Computed values

Q: What does r2SCAN meta-GGA give for MoNbO4 (space group #65)?
A: The density ρ is 5.95 g cm⁻³, the energy relative to the most stable decomposition products is 57 meV/atom, the cohesive energy is 6.32 eV atom⁻¹ and the DOS at the Fermi level is 0.26 per eV per atom.

Q: What does r2SCAN with HSE06 band edges give for the Va_Cd defect in CdO5Zn4 (space group #119) (remark: further charges may be stable)?
A: The ZPL of the conduction-band-to-defect transition (initial charge state -1) is 0.78 eV, the lattice relaxation energy for electron capture by the -1 charge state is 0.33 eV, the mean phonon energy of the q → q − 1 electron-capture transition with q = -1 is 51 meV, the lower bound on the Huang–Rhys factor S for electron capture in charge state -1 is 6.4, the classical barrier for nonradiative electron capture in the -1 charge state is 0.15 eV and the peak emission energy Eem for electron capture at charge -1 (if radiative) is 0.45 eV.

Q: What does r2SCAN meta-GGA give for V2Rh5Pt5 (space group C2/m)?
A: The elastic stiffness constant C46 is 0.1 GPa.

Q: What does r2SCAN meta-GGA give for ZrIrP (space group P-62m)?
A: The cohesive energy Ec including the spin-orbit interaction is 6.30 eV atom⁻¹.

Task: estimate the r2SCAN meta-GGA result for Ge3Rh2RuSc3 (space group #38).
Answer: bulk resistivity times mean free path along the axis where the product is largest 101 ×10⁻¹⁶ Ω m²

Q: What does HSE06 hybrid DFT give for the Co_Al defect in Al–O glass (40 at.% Al and 60 at.% O) (arithmetic mean over sites) (remark: this method missed its lab check; a learned potential made the glass; only 1 of 6 sites gave a value)?
A: The vertical defect level above Ev, charge state 0 to +1 is -0.49 eV, the vertical (Franck–Condon) 0 → +1 transition level below the CBM is 5.93 eV, the vertical defect level above Ev, charge state -1 to -2 is 6.84 eV and the vertical (Franck–Condon) -1 → -2 transition level below the CBM is -1.31 eV.

Q: What does r2SCAN+rVV10 give for Ga0.45Sn0.35Zn0.2O1.575 glass (remark: a learned potential made the glass; this method failed its lab check; its conductivities tend to be low)?
A: The thermal conductivity (Allen-Feldman, 600 K) is 1.02 W/(m·K).

Task: estimate the r2SCAN meta-GGA result for PdSbAs (space group P213).
Answer: shear modulus G 47 GPa and Young's modulus (Y) 123 GPa

Task: estimate the r2SCAN meta-GGA result for BaIn3Sn (space group Imm2).
Answer: reflectivity at 450 nm 64 %, reflectivity at 550 nm 61 %, reflectivity at 633 nm 60 % and reflectivity at 650 nm 59 %

Q: What does r2SCAN meta-GGA give for CaCu5-type Co5Gd?
A: The cell volume per atom is 14 A^3/atom.
Measurements on it find a volume of 14.12 Å³/atom (diffraction).

Task: estimate the r2SCAN meta-GGA result for La6Pd5Rh (space group #71).
Answer: La 5d contribution to N(EF) in states per eV per La atom 0.85, La 4f contribution to N(EF) in states per eV per La atom 0.095, Rh 4d contribution to N(EF) in states per eV per Rh atom 0.28 and Pd 4d contribution to N(EF) in states per eV per Pd atom 0.16

Task: estimate the HSE06 hybrid DFT result for AuBS2 (space group I-42d).
Answer: calculated Eg^dir 2.71 eV

Q: What does HSE06 hybrid DFT give for the O_As–O_As pair in zinc-blende AsGa (space group #216) (remark: the host may rearrange around O_As–O_As(0); the host may rearrange around O_As(-1))?
A: The complex binding energy (positive = bound) for n-type limit, EF = Ec is 0.74 eV.

Task: estimate the DFT (PBEsol) result for the (110) surface of ScZrZn2 (space group Fm-3m) (7.0 Å film).
Answer: electronic DOS in a window of about ±0.2 eV centered on the Fermi energy 1.042 states/eV per atom

Task: estimate the r2SCAN and r2SCAN+rVV10 result for CaHI (space group #129).
Answer: clamped-ion dielectric permittivity ε(∞) 4.19, lattice contribution to the static dielectric constant 3.69, refractive index 2.05, optical birefringence 0.042, optical reflectivity at photon energies below Eg 0.118 and αe 8.64 Å³ per formula unit

Task: estimate the r2SCAN+rVV10 result for Bi3SeY4 (space group #65).
Answer: bare Drude plasma energy 3.42 eV, minimum unscreened plasma energy over polarizations 3.37 eV, energy of the lowest-lying plasmon 15.17 eV, solar absorptance of an opaque sample 62 %, visible light transmittance of a 10 nm film 37 % and width of the photon-energy range with hyperbolic dispersion 0.00 eV